We ran MACE-MPA-0 (machine-learned potential) on CuMoTi₆ (Cmmm) and found that its cell volume per atom is 16 A^3/atom.
When CsRbCu6Se4 (Cm) is calculated with DFT (PBEsol), the cell volume per atom is 20 A^3/atom.
When ordered NdNiGe₀.₅Si₀.₅ (P-6m2) is calculated with PBEsol+U, the cell volume per atom is 19 A^3/atom.
When AlZr₂C (R-3m) is calculated with r2SCAN meta-GGA, the cell volume per atom is 17 A^3/atom.
We ran r2SCAN meta-GGA on Ni₃Si₂ (Cmcm) and found that its cell volume per atom is 12 A^3/atom.
We ran PET-OMat-S (machine-learned potential) on AlMn₅ (Cmmm) and found that its cell volume per atom is 11 A^3/atom.
When CoNbSe₂ (P-4m2) (+3.6% biaxial strain in the (001) plane) is calculated with r2SCAN+rVV10, the cell volume per atom is 22 A^3/atom.
We ran r2SCAN meta-GGA on ZrZnTe₂ (Amm2) and found that its cell volume per atom is 24 A^3/atom.
We ran r2SCAN+rVV10 on CoTeI (P2₁/m) and found that its cell volume per atom is 26 A^3/atom.
When AlSr₂BaO (P4/mmm) is calculated with r2SCAN+rVV10, the cell volume per atom is 29 A^3/atom.
We ran r2SCAN meta-GGA on WP (P-6m2) and found that its cell volume per atom is 14 A^3/atom. In experiments on WP (Pnma), the volume is 14.39 Å³/atom (diffraction).
When ordered Rb₀.₅Li₀.₅Br (Immm) (at 4.5 GPa) is calculated with r2SCAN meta-GGA, the cell volume per atom is 26 A^3/atom. In experiments on Rb0.5Li0.5Br (Cmcm) at ambient pressure, the volume is 31.56 Å³/atom (diffraction).
We ran r2SCAN meta-GGA on ordered Sn₀.₁₂₅Ge₀.₁₂₅Si₀.₇₅ (P-42m) (+2.4% biaxial strain in the (001) plane) and found that its cell volume per atom is 23 A^3/atom.
We ran DFT-LDA on Pd₃Ir (Pm-3m) and found that its cell volume per atom is 14 A^3/atom.
When ordered PbSe₀.₅Te₀.₅ (P4/nmm) is calculated with HSE06 hybrid DFT, the cell volume per atom is 32 A^3/atom.
When InAgY₂ (P4/mmm) is calculated with r2SCAN meta-GGA, the cell volume per atom is 25 A^3/atom.
When HfZr3Mo2Si4 (Amm2) (+2% biaxial strain in the (001) plane) is calculated with PET-OMAD-S (machine-learned potential), the cell volume per atom is 17 A^3/atom.
When NaGeVO₅ (P2₁/c) is calculated with r2SCAN+rVV10, the cell volume per atom is 12 A^3/atom.
When NiCuP₂O₇ (C2) is calculated with r2SCAN+U, the cell volume per atom is 11 A^3/atom.
We ran r2SCAN meta-GGA on CsCl-type BeTi and found that its cell volume per atom is 13 A^3/atom.
We ran r2SCAN meta-GGA on Ba2LaF7 (Cm) and found that its cell volume per atom is 17 A^3/atom.
When Y2CoAl4Ge2 (I4/mmm) is calculated with r2SCAN meta-GGA, the cell volume per atom is 18 A^3/atom.
When ordered IrPTe₀.₅S₀.₅ (P2₁) is calculated with DFT (PBEsol), the cell volume per atom is 17 A^3/atom.
We ran r2SCAN meta-GGA on Ag3AlF8 (C222) and found that its cell volume per atom is 15 A^3/atom.